Measured properties

Q: What unit cell volume has been measured for Sm2O3 (C2/m, Z = 6, diffraction)?
A: 449 Å³.

Task: give the experimental result for ZnK2P2O7 (P42/mnm, Z = 4).
Answer: unit cell volume 700 Å³

Q: What unit cell volume has been measured for SeO2 (tetragonal, P42/mbc, Z = 8)?
A: 355 Å³.

Task: give the experimental result for C17H16N2O (P1, 36 atoms per cell, 293 K, diffraction).
Answer: unit cell volume 337 Å³

Task: give the experimental result for Sr2CrMoO6 (rock-salt-ordered double perovskite, I4/m, 20 atoms per cell).
Answer: unit cell volume 240 Å³

Q: What unit cell volume has been measured for NdInAu (Fe2P type, P-62m, Z = 3, X-ray powder diffraction)?
A: 213 Å³.

Task: give the experimental result for ZnAl2Se4 (I-4, 14 atoms per cell).
Answer: unit cell volume 330 Å³

Task: give the experimental result for Ba2YRuO6 (Fm-3m, 40 atoms per cell, diffraction).
Answer: unit cell volume 580 Å³

Task: give the experimental result for NaTaO3 (perovskite, Pm-3m, 5 atoms per cell).
Answer: unit cell volume 58 Å³

Q: What unit cell volume has been measured for BaFe2As2 (tetragonal, I4/mmm, 10 atoms per cell, 175 K)?
A: 203 Å³.

Task: give the experimental result for Sb2Te2S (R-3m, hexagonal axes, Z = 3).
Answer: unit cell volume 444 Å³

Q: What unit cell volume has been measured for Zr2TiAl (Fm-3m, Z = 4)?
A: 320 Å³.

Task: give the experimental result for C7H6Cl3Si (P-1, Z = 2, 293 K, diffraction).
Answer: unit cell volume 468 Å³

Q: What unit cell volume has been measured for C7H4FeN3O2S2 (P-1, 38 atoms per cell, 273 K, diffraction)?
A: 487 Å³.

Q: What unit cell volume has been measured for CoP2H14C3N2O8 (P212121, Z = 4, 150 K, diffraction)?
A: 1030 Å³.

Task: give the experimental result for GaAs (zincblende, F-43m, 8 atoms per cell, 298 K).
Answer: unit cell volume 180 Å³